- Mo3As2P in R32: r²SCAN αV/3 (300 K) 6.088 ×10⁻⁶ K⁻¹, Grüneisen γ(300 K) 1.536, molar heat capacity at constant pressure and 300 K 136.50 J/(mol K), entropy at 298.15 K 150.24 J/(mol K)
- rock-salt ClNa: GGA-PBEsol αV/3 (300 K) 38.09 ×10⁻⁶ K⁻¹, Grüneisen γ(300 K) 1.650, molar heat capacity at constant pressure and 300 K 50.54 J/(mol K), entropy at 298.15 K 71.98 J/(mol K) [experiment: linear thermal expansion coefficient 40 10⁻⁶/K (300 K), Grüneisen parameter 1.63 (derived from expansion, compressibility and heat capacity), heat capacity 50.8 J/(mol K) (293 K), standard entropy 72.5 J/(mol K) (halite, 298 K)]
- wurtzite GaP: PET-OMAD-S (machine-learned potential) αV/3 (300 K) 5.488 ×10⁻⁶ K⁻¹, Grüneisen γ(300 K) 0.707, molar heat capacity at constant pressure and 300 K 44.10 J/(mol K), entropy at 298.15 K 54.84 J/(mol K) [experiment: GaP (F-43m): linear thermal expansion coefficient 4.65 10⁻⁶/K (300 K), Grüneisen parameter 0.76 (high-temperature value, thermal expansion), heat capacity 44.4 J/(mol K) (298 K), standard entropy 12.5 cal/(mol K) (298 K)]
- GeSr2 in Fm-3m: GGA-PBEsol αV/3 (300 K) 15.64 ×10⁻⁶ K⁻¹, Grüneisen γ(300 K) 1.242, molar heat capacity at constant pressure and 300 K 74.58 J/(mol K), entropy at 298.15 K 134.76 J/(mol K), minimum optical phonon frequency ω_min at the Γ point (imaginary modes negative) 122.9 cm-1
- tetragonal S2Si: r²SCAN αV/3 (300 K) 9.049 ×10⁻⁶ K⁻¹, Grüneisen γ(300 K) 0.514, molar heat capacity at constant pressure and 300 K 61.05 J/(mol K), entropy at 298.15 K 68.43 J/(mol K) [experiment: S2Si (Ibam): heat capacity 77 J/(mol K), standard entropy 80.3 J/(mol K) (298 K)]
- rock-salt AlN: GGA-PBEsol αV/3 (300 K) 6.933 ×10⁻⁶ K⁻¹, Grüneisen γ(300 K) 1.692, molar heat capacity at constant pressure and 300 K 32.60 J/(mol K), entropy at 298.15 K 20.74 J/(mol K) [experiment: AlN (P63mc): heat capacity 30.26 J/(mol K) (ceramic, 300 K), standard entropy 20.17 J/(mol K) (298.15 K); AlN (hexagonal, P63mc): linear thermal expansion coefficient 4.6 10⁻⁶/K]
- calcite-type InBO3 in R-3c: r²SCAN αV/3 (300 K) 4.536 ×10⁻⁶ K⁻¹, Grüneisen γ(300 K) 0.906, molar heat capacity at constant pressure and 300 K 79.70 J/(mol K), entropy at 298.15 K 75.95 J/(mol K)
- AlPd in R-3m: r²SCAN αV/3 (300 K) 12.90 ×10⁻⁶ K⁻¹, Grüneisen γ(300 K) 2.449, molar heat capacity at constant pressure and 300 K 47.96 J/(mol K), entropy at 298.15 K 65.30 J/(mol K)
- ordered TiPtSi0.25Ge0.75 in P-43m: r²SCAN αV/3 (300 K) 6.736 ×10⁻⁶ K⁻¹, Grüneisen γ(300 K) 1.583, molar heat capacity at constant pressure and 300 K 69.21 J/(mol K), entropy at 298.15 K 87.39 J/(mol K)
- cubic S2Ti in Fd-3m: r²SCAN αV/3 (300 K) 16.04 ×10⁻⁶ K⁻¹, Grüneisen γ(300 K) 1.390, molar heat capacity at constant pressure and 300 K 67.98 J/(mol K), entropy at 298.15 K 77.91 J/(mol K) [experiment: S2Ti (C6 (CdI2 type), P-3m1): linear thermal expansion coefficient 19.4 10⁻⁶/K (along c, 298 K, near-stoichiometric, slightly Ti-rich); S2Ti (P-3m1): heat capacity 67.35 J/(mol K) (298.15 K, adiabatic calorimetry), standard entropy 78.4 J/(mol K) (298.15 K)]
- scheelite O4SrW in I41/a: r²SCAN αV/3 (300 K) 11.41 ×10⁻⁶ K⁻¹, Grüneisen γ(300 K) 1.167, molar heat capacity at constant pressure and 300 K 115.74 J/(mol K), entropy at 298.15 K 138.18 J/(mol K) [experiment: linear thermal expansion coefficient 18.78 10⁻⁶/K (along c, 303.15 to 773.15 K, dilatometry), heat capacity 125.5 J/(mol K) (298 K), standard entropy 138 J/(mol K) (tetragonal, 298 K)]
- zinc-blende Si0.5Ge0.5, P = 3 GPa: PET-OMAD-S (machine-learned potential) αV/3 (300 K) 2.614 ×10⁻⁶ K⁻¹, Grüneisen γ(300 K) 0.408, molar heat capacity at constant pressure and 300 K 21.39 J/(mol K), entropy at 298.15 K 25.73 J/(mol K)
- ordered TaAs1.25P0.75 in P1: PET-OMAD-S (machine-learned potential) αV/3 (300 K) 6.191 ×10⁻⁶ K⁻¹, Grüneisen γ(300 K) 1.187, molar heat capacity at constant pressure and 300 K 68.88 J/(mol K), entropy at 298.15 K 84.90 J/(mol K)
- Ag3Ga2InO6 in C2/m: GGA-PBEsol αV/3 (300 K) 7.644 ×10⁻⁶ K⁻¹, Grüneisen γ(300 K) 1.205, molar heat capacity at constant pressure and 300 K 244.7 J/(mol K), entropy at 298.15 K 286.1 J/(mol K)
- Hf3InN4 in Pm-3m: GGA-PBEsol αV/3 (300 K) 7.363 ×10⁻⁶ K⁻¹, Grüneisen γ(300 K) 1.837, molar heat capacity at constant pressure and 300 K 166.72 J/(mol K), entropy at 298.15 K 191.52 J/(mol K)
- Zr2SiGeO8 in I-4m2: r²SCAN αV/3 (300 K) 2.738 ×10⁻⁶ K⁻¹, Grüneisen γ(300 K) 0.702, molar heat capacity at constant pressure and 300 K 208.6 J/(mol K), entropy at 298.15 K 186.8 J/(mol K)